According to r2SCAN+U, a random alloy of Sr2V0.5Mn0.5O4 in I4/mmm has a mean sizes of spin moments in atomic spheres (Mn) of 2.79 μB and a mean sizes of spin moments in atomic spheres (V) of 0.49 μB.
According to OFR2, rhombohedral Tl3AsSe3 in R3m (pressure: 1 GPa) has a calculated band gap of 0.44 eV. As measured, Tl3AsSe3 (R3m) at ambient pressure has a band gap of 1.3 eV.
At the r2SCAN+rVV10 level, monoclinic ZrTe3 in P2_1/m shows a barrier to sliding of 2.30 meV/Å² and a barrier to sliding, at the harder gap if there are two of 2.30 meV/Å².
At the DFT (r2SCAN) level, hexagonal AgZn3Al3 in P6_3/m shows a states at the Fermi level per eV per atom of its element (Ag 4d) of 0.077, a states at the Fermi level per eV per atom of its element (Zn 3d) of 0.013 and a states at the Fermi level per eV per atom of its element (Al 3p) of 0.32.
At the hybrid DFT (HSE06) level, ilmenite LiNbO3 shows an electronic permittivity of 3.95, a refractive index of 1.99, a birefringence of 0.353, a reflectance below the gap of 0.109 and an electronic polarisability of 6.60 Å³ per formula unit. Experimentally, LiNbO3 (R3c) has an electronic permittivity of 4.5 (single crystal, at 1060 nm, square of refractive index at 1.06 um), a refractive index of 2.3 (at 488 nm, 298 K) and a size of the birefringence of 0.0919 (single crystal, at 600 nm).
At the hybrid DFT (HSE06) level, Ca replacing Al neighboring B replacing Al in 2H-AlN shows a transition level above valence band (+1/0) of 0.49 eV, a transition level below conduction band (+1/0) of 5.11 eV, a transition level above valence band (0/-1) of 1.55 eV and a transition level below conduction band (0/-1) of 4.05 eV.
At the r2SCAN+DMFT at 600 K with a fixed double counting, paramagnetic, with an assumed rate for phonons level, hexagonal MnSn in P6/mmm (double counting: fixed, bands: r2scan, kelvin: 600) shows a resistivity at 600 K by DMFT of 231 μΩ cm.
According to DFT (r2SCAN), orthorhombic CsPtTe in Pnma has a shear modulus of 8 GPa and a Young's modulus of 21 GPa.
At the DFT (r2SCAN) level, monoclinic TiTaMo in C2/m shows an energy of formation of -0.13 eV/atom.
At the r2SCAN+rVV10 level, NiSi2 (110) [Fm-3m] on top of Cu3Sn (100) [Pmmn] shows a work of separation of 2.11 J/m², a shortest distance across of 2.34 Å and a contact potential of -0.0277 eV.
According to DFT (r2SCAN), tetragonal Mg8Ru in I4/mmm has an interband ε2 (0.5 eV) of 83, an interband ε2 (0.75 eV) of 60, an interband ε2 (1 eV) of 40, an interband ε2 (1.25 eV) of 33, an interband ε2 (1.5 eV) of 38 and an interband ε2 (2 eV) of 31.
At the DFT (r2SCAN) level, pyrochlore Ca2Nb2O7 shows a lattice constant a of 10.44 Å. Experiment gives it a = 10.34 Å (diffraction).
According to HSEsol, the (0 0 1) surface plane of tetragonal Ca2RhN2 in I4/mmm (d_slab = 12.2 Å) has a calculated band gap of 0.00 eV.
According to DFT (r2SCAN), trigonal CePaVO6 in P-31c has a calculated whole band gap of the insulating spin of 3.15 eV.
According to DFT (r2SCAN), tetragonal HfFeCoSi2 in I-4m2 has a bulk modulus of 206 GPa.
At the BEEF-vdW level, orthorhombic CsPbBr3 in Pnma shows a volume of 43.2 Å³/atom. As measured, CsPbBr3 (Pnma) has a volume of 39.83 Å³/atom (diffraction).
According to a learned potential, amorphous Si75Y25 oxynitride with 15% N has a density of 3.136 g/cm³, a number density of 73.358 atoms/nm³ and a mean coordination of the cations of 4.588.
At the r2SCAN+rVV10 with HSE06 band edges level, a substitutional Ge atom in fibrous red phosphorus (P) (2i site, fractional coordinates 0.29, 0.37, 0.33, growth regime where this defect forms most readily) shows a formation energy with Fermi level at valence band top (charge +1) of 0.42 eV, a formation energy with Fermi level at valence band top (charge 0) of 0.86 eV and a formation energy with Fermi level at valence band top (charge -1) of 1.96 eV.
According to r2SCAN+rVV10, monoclinic KNaLiBr3 in P2_1/m has an electron density of states mass of 0.38 m_e, an effective density of conduction states at 300 K of 5.9e+18 per cm³, a distance to the next conduction band of 1.14 eV, a hole mass of 3.6 m_e, a hole density of states mass of 5.6 m_e and an effective density of valence states at 300 K of 3.3e+20 per cm³.
According to hybrid DFT (HSE06), F replacing S in tetragonal CuMg2GaS4 in I-42m has a transition level above valence band (+1/0) of 1.96 eV, a transition level below conduction band (+1/0) of 1.00 eV, a transition level above valence band (0/-1) of 2.04 eV and a transition level below conduction band (0/-1) of 0.92 eV.
At the DFT (r2SCAN) level, monoclinic HoTaO4 in P2/c shows a bulk over shear modulus of 2.08, a longitudinal sound speed of 5.36 km/s, a transverse sound speed of 2.90 km/s, a mean sound speed of 3.23 km/s, a Debye temperature of 420 K and a minimum lattice thermal conductivity of 1.2 W/(m K).
According to DFT (r2SCAN), orthorhombic La2Pt8Ge in Amm2 has an interband ε2 (3 eV) of 14 and an interband ε2 (5 eV) of 7.2.
At the r2SCAN+rVV10 level, a-Hf0.63Y0.27Si0.1O1.865 (remark: a learned potential made the glass; this method failed its lab check; its conductivities tend to be low) shows a Allen-Feldman thermal conductivity at 300 K of 0.801 W/(m K) and a thermal diffusivity at 300 K of 0.327 mm²/s.
At the r2SCAN+rVV10 level, Cd(SeH)Br in C2/m (remark: elastically unstable) shows an elastic constant (C44) of 3.3 GPa, an elastic constant (C55) of 7.3 GPa, an elastic constant (C66) of -2.3 GPa, an elastic constant (C15) of -2.9 GPa, an elastic constant (C25) of -1.3 GPa and an elastic constant (C35) of -4.1 GPa.
At the DFT (r2SCAN) level, monoclinic Mg2HfZr3N6 in C2 shows a calculated band gap of 0.00 eV.
According to r2SCAN+rVV10 shifted to the HSE06 gap, CsNdS2 in R-3m has a refractive index at 589 nm (across c) of 2.31 and a refractive index at 589 nm (along c) of 2.22.
At the r2SCAN+U level, K2Fe(AsO4)2 in P-3 shows a net moment of 0.00 μB/atom.
At the DFT (r2SCAN) level, orthorhombic GdLu7O12 in I2_12_12_1 shows a mean Bader charge (Gd) of 2.11 e, a mean Bader charge (Lu) of 2.18 e and a mean Bader charge (O) of -1.45 e.
At the HISS level, tetragonal Ti2VAu in P4_2/mmc shows a density of states within about 0.2 eV of the Fermi level of 0.557 states/eV per atom.
According to DFT (r2SCAN), AgTiS2 in R-3m has a wavelength (dip in reflectance) of 440 nm and a reflectance (dip in reflectance) of 22 %.
At the PET-OMat-S (machine-learned potential) level, cubic Pb5Si3 in P-43m shows an energy of formation of 0.44 eV/atom.
According to GFN1-xTB (tight binding), orthorhombic Al5PAs3Sb in Imm2 has a volume of 22.2 Å³/atom.